Computed values

HSE predicts that strontium cobalt tungstate (Fm-3m) (biaxially strained by +1.6% in the (001) plane) has a maximum site-projected spin moment of 2.715 Bohr magnetons. In experiments on unstrained Sr2CoWO6 (P21/c), the ordered moment is 2.35 μB (powder, for Co, 4 K, neutron diffraction).

r²SCAN gives Mg3AuBi (P21/m) an Im ε_inter at ħω = 0.5 eV of 37, an Im ε_inter at ħω = 0.75 eV of 33, an Im ε_inter at ħω = 1 eV of 26, an Im ε_inter at ħω = 1.25 eV of 24, an Im ε_inter at ħω = 1.5 eV of 25 and an Im ε_inter at ħω = 2 eV of 24.

GW (G₀W₀@PBE) gives Al3P2As (P3m1) a calculated Eg (direct) of 3.142 eV.

r²SCAN predicts that Zr2TiN2 (C2/m) has a lightness in the CIE L*a*b* color space of 77, a CIE a* of 2, a b* coordinate in CIELAB colour space of 1 and a CIELAB chroma C* of 2.

r²SCAN gives CaRu2SiP (I4mm) a λ at the reflectance dip of 410 nm and a reflectivity at the dip of 33 %.

rev-vdW-DF2 gives Ga4TeS3 (Pm) (+2.25% shear strain between [100] and [010]) an average electron effective mass of 0.18 m₀.

HSE gives the (10-10) surface plane of strontium hexagallate magnetoplumbite (outermost layer Sr (out of SrGa6O2), subsurface O, half a plane of O, Ga6O2 (out of SrGa6O2) and 2 O, from the bulk band edges) a surface ionization potential of 7.59 eV.

r²SCAN gives La2CuZn3 (Pmm2) an absorption cross section per unit volume of a small sphere in water from 400 to 700 nm of 28 μm²/μm³ and an absorption cross section per unit volume of a small sphere in water from 700 to 1350 nm of 4.3 μm²/μm³.

r2SCAN+rVV10 predicts that fcc elemental gallium has a formation enthalpy of 0.13 eV atom⁻¹.

r²SCAN predicts that BiScSbO6 (P-31c) has a lightness in the CIE L*a*b* color space of 51, a CIE a* of -10, a b* coordinate in CIELAB colour space of 6 and a CIELAB chroma C* of 12.

r²SCAN gives a sheet of Pb4S2TeSe an average electron effective mass of 0.22 m₀.

rev-vdW-DF2 predicts that ordered In2S0.5Se1.5Te (R3m) has a formation enthalpy of -0.40 eV atom⁻¹.

r²SCAN gives SrPtGa (P213) a G of 12 GPa and a Young's modulus E of 34 GPa.

r2SCAN+U gives SrCuNiF6 (C2) a calculated min. direct gap of 1.30 eV.

HISS gives ordered GaAs0.5Sb0.5 (P3m1) (-1.2% strain applied along the [11-20] axis) a calculated Eg (direct) of 0.537 eV, a strain-induced change in total energy of 1.544 meV atom⁻¹ and a σ_uniaxial (tensile > 0) of -1.570 GPa. As measured, unstrained GaAs0.5Sb0.5 (alloy, F-43m) has a band gap of 0.81 eV.

HSE predicts that K3LaU2S6 (C2/m) has a calculated E_gap of 0.83 eV.

r²SCAN gives CaMgPd2 (P4/mmm) a real part ε1 of the complex permittivity for 633 nm light of -8.7 and an imaginary part of the relative permittivity at 633 nm of 11.

r²SCAN gives Ca2BiSbO6 (R3) (at 600 K) a lattice contribution to the thermal conductivity of 2.0 W/(m K), a monoisotopic lattice thermal conductivity of 2.0 W/(m K), a κ_lat (grain size 100 nm) of 1.7 W/(m K), a lattice thermal diffusivity (D_lat) of 0.73 mm²/s, an isochoric volumetric heat capacity of 2.75 MJ/(m³ K) and a heat-capacity-weighted mean anharmonic linewidth relative to frequency (%) of 6.1.

r²SCAN predicts that GaSnF5 (C2/c) has an E above hull of 20 meV atom⁻¹, a cohesive energy of 4.17 eV atom⁻¹, a ρ_calc of 4.81 g/cm^3 and a ΔHf (incl. SOC) of -2.664 eV atom⁻¹.

r²SCAN gives La3Cu4Sn4 (Immm) a product of resistivity and electron mean free path along the least favourable axis of 46.4 ×10⁻¹⁶ Ω m².

G0W0+BSE gives ilmenite-type lithium metaniobate (+2.25% strain applied along the [1-100] axis) a lowest direct exciton binding energy of 0.973 eV, an excitation energy of the lowest-lying bright excitonic state of 5.362 eV and a BSE refractive index at 589 nm of 2.105. Experiment gives unstrained LiNbO3 (R3c) a refractive index of 2.31 (average).

GGA-PBEsol predicts that CsVOBr4 (C2) (remark: doubtful) has an average electron effective mass of 2.29 m₀.

r2SCAN+rVV10 gives C7H4CuN4O3 (P-1) a calculated min. direct gap of 0.73 eV.

GGA-PBEsol predicts that ordered NiZn0.5Hg0.5Ga (P-4m2) (superlattice with a 2 + 2 repeat) has a volume per atom of 15.8 Å3/atom.

r2SCAN+rVV10 with HSE06 band edges gives cubic indium arsenide (110) with a tetragonal copper gallium diselenide (101) overlayer a valence band offset Ev(CuGaSe2) − Ev(InAs) of -0.21 eV and a conduction band offset Ec(CuGaSe2) − Ec(InAs) of 0.87 eV.

r²SCAN predicts that ordered Rb0.5K0.5O (C2/c) (+2.25% strain applied along the [001] axis) has a strain-induced change in total energy of 0.971 meV atom⁻¹ and a σ_uniaxial (tensile > 0) of 0.694 GPa.

r2SCAN+rVV10 shifted to the HSE06 gap predicts that Hg3PuO2F6 (Cmmm) has a calculated excess of the optical onset over the energy gap of 0.74 eV, a direct-transition absorption onset at α = 10 × 10⁴ cm⁻¹ of 5.08 eV, a direct optical absorption coefficient α at λ = 589 nm of 0.00 per μm and an ideal solar cell efficiency for a 0.5 μm thick absorber with direct absorption only of 4.6 %.

r2SCANh predicts that GaAl6P4As3 (R3m) (biaxially strained by +2% in the (11-20) plane) has a calculated E_gap of 1.99 eV.

r²SCAN gives the (11-20) surface plane of SrAg2Zn (R-3m) (t_film = 6.8 Å) a density of electronic states g(E) within roughly 0.2 eV on either side of the Fermi level of 0.454 states/eV per atom.

r²SCAN gives MgTiPt2 (P4/mmm) a density of electronic states g(E) within roughly 0.2 eV on either side of the Fermi level of 0.374 states/eV per atom, a spin polarization P close to the Fermi level of 28.80 %, a maximum site-projected spin moment of 0.552 Bohr magnetons, a ħω_p (directional average) of 4.871 eV, a ħω_p,ab of 4.285 eV and a bare c-axis plasma frequency ωp,c of 5.872 eV.

MACE-MPA-0 (machine-learned potential) gives Ni2VP3 (Pmc21) a softest optical mode frequency at q = 0 (negative if unstable) of 82.28 cm^-1.

r2SCAN+rVV10 gives the (10-11) surface plane of alpha-trimagnesium dibismuthide (outermost layer Mg, subsurface Bi, from the bulk band edges) a surface ionization potential of 3.62 eV.